1. CsRb(BF4)2 (R-3m): r2SCAN meta-GGA V/N 17 Å3/atom
2. rhombohedral Sb (R-3m), +1% biaxial strain in the (0001) plane: DFT (PBE) strain energy per atom 1.857 meV/atom, direction-averaged in-plane stress σip (positive for tension) 0.907 GPa
3. wurtzite zinc sulphide: PW91 lowest optical-branch frequency at the BZ center (negative for an imaginary mode) 71.28 cm^-1
4. HgZn2S3 (I-4m2): Stillinger-Weber (force field) (remark: without LO-TO splitting) maximum zone-center phonon frequency (no LO-TO splitting) 453 cm^-1
5. L12 Ag3Au: DFT (PBEsol) λep 0.137, electronic MFP λe (T = 300 K) 43.38 nm
6. cristobalite-type boron phosphate: PET-OMAD-S (machine-learned potential) (remark: without LO-TO splitting) maximum zone-center phonon frequency (no LO-TO splitting) 1090 cm^-1
7. monoclinic Ag2Mo2O7 (P21/c), gap: HSE06, wavelength: 589, thickness: 500: r2SCAN with spin-orbit coupling, by independent particles and with the shift to HSE06's gap, at 589 nm real part of the refractive index at 589 nm including spin-orbit effects (provided the direct gap exceeds the photon energy) 2.49, birefringence at 589 nm (if below the direct band gap, with SOC) 0.046
8. Hg2Zn2TeSSe2 (R3m), SL with (m, n) = (1, 1): DFT (PBEsol) density ρ 6.778 g/cc, ⟨dNN⟩ 2.493 Å, lattice constant a 4.173 Å, unit-cell parameter c 41.40 Å, S–neighbour distance averaged over the 4 closest atoms 2.496 Å, Te–neighbour distance averaged over the 4 closest atoms 2.720 Å
9. Ba2(CN2)F2 (Fmm2): r2SCAN meta-GGA ΔHf -2.3 eV atom⁻¹
10. HSi2O3Br (P1): rev-vdW-DF2 energy per unit area required to peel a layer from the bulk 8.4 meV/Å^2
11. lanthanum gallium oxide (La3GaO) (Pm-3m): anisotropic Eliashberg theory in PBEsol Tc obtained by solving the anisotropic Eliashberg equations 0.2 K
12. titanium ruthenium platinum silicide (TiRuPtSi2) (I-4m2), at the lattice parameters of ZrRuPtSi2: DFT (PBEsol) D(E) averaged from about 0.2 eV below to about 0.2 eV above EF 0.541 states/eV per atom, unscreened plasma energy averaged over polarisation directions 4.260 eV, ab-plane unscreened plasma frequency 3.735 eV, Drude ħω_p (c-axis component) 5.153 eV, direction-averaged ρλ 12.56 10⁻¹⁶ Ω m², basal-plane ρλ 15.56 10⁻¹⁶ Ω m²
13. lonsdaleite silicon, +1.5% axial strain in the [11-20] direction: PW91 calculated lowest direct bandgap 0.934 eV [experimental value: unstrained Si (phase not stated): smallest direct gap 3.4 eV (4.2 K, at Γ point)]
14. zinc cadmium chloride (Zn3CdCl8) (R-3m), free-standing 2D crystal, layer count 1: rev-vdW-DF2 cleaving energy 0.2 J/m²
15. cesium silver bismuth chloride double perovskite, pressure: 1 GPa: HSE06@PBE calculated lowest direct bandgap 3.863 eV
16. CaLaAlO4 (I4mm): HSE06 hybrid DFT calculated energy band gap 4.5 eV
17. Cs6RbPdTe2 (C2): DFT (PBE) density ρ 3.38 g/cc, decomposition energy (negative if stable) 48 meV/atom, cohesive energy 1.94 eV atom⁻¹
18. wurtzite SiGe (P63mc), +1.2% biaxial strain in the (0001) plane: SevenNet-l3i5 (machine-learned potential) V/N 22 Å3/atom
19. WRuB (Cmcm), no spin: r2SCAN meta-GGA modulus of rigidity 154 GPa, Young modulus 396 GPa
20. rubidium azide (P4/mmm): PBEsol0 calculated lowest direct bandgap 5.673 eV
21. sodium silver sulfide (Na3AgS2) (Ibam): HSE06 hybrid DFT calculated direct gap Eg^dir 3.54 eV, density ρ 2.86 g/cc, decomposition energy (negative if stable) -18 meV/atom
22. zirconium tantalum niobium telluride (ZrTaNbTe6) (P312): r2SCAN+D4 density ρ 7.25 g/cc, decomposition energy (negative if stable) 43 meV/atom, Fermi-level density of states 0.56 per eV per atom
23. Li3Ni2SbO6 (C2/m): DFT (PBE) maximum local magnetic moment 1.53 Bohr magnetons, saturation magnetization 0.00 T, min(E_non-FM) − EFM -8 meV per magnetic atom [experimental value: ordered moment 1.62 μB (for Ni, low-temperature neutron powder diffraction)]
24. (PH4)(PI2Cl)I (P1): r2SCAN+D4 calculated energy band gap 2.2 eV
25. Y2Se3Br (Immm): rev-vdW-DF2 calculated energy band gap 0.3 eV
26. Zn2Si2As3P (Fmm2), temperature: 300, doping: 18: scattering in proportion to the density of states in r2SCAN with spin-orbit coupling S (ne = 10¹⁸ cm⁻³, T = 300 K, τ⁻¹ ∝ DOS) -242 μV K⁻¹, S (p = 10¹⁸ cm⁻³, T = 300 K, τ⁻¹ ∝ DOS) 334 μV K⁻¹
27. thallium(I) oxide (Fm-3m): DFT (PBE) ΔHf -0.2 eV atom⁻¹ [experimental value: Tl2O (R-3m): formation enthalpy -178.7 kJ/mol, or -0.6174 eV/atom (298 K)]
28. indium aluminum arsenide (In2Al3As5) (R3m): DFT (PBEsol) ΔHf -0.3 eV atom⁻¹
29. lanthanum oxyiodide (R-3m): r2SCAN+rVV10 ΔHf -3.0 eV atom⁻¹
30. aluminum indium gallium nitride (AlIn2GaN4) (Pm): GFN1-xTB (tight binding) V/N 15 Å3/atom
31. lanthanum platinum phosphide (LaPt3P) (P4/nmm): r2SCAN meta-GGA density ρ 13.58 g/cc, decomposition energy (negative if stable) -9 meV/atom, cohesive energy 6.02 eV atom⁻¹, Fermi-level density of states 0.37 per eV per atom
32. calcium vanadium oxide (CaV2O5) (C2/c): r2SCAN meta-GGA density ρ 3.78 g/cc, decomposition energy (negative if stable) 13 meV/atom, cohesive energy 6.11 eV atom⁻¹, Fermi-level density of states 0.26 per eV per atom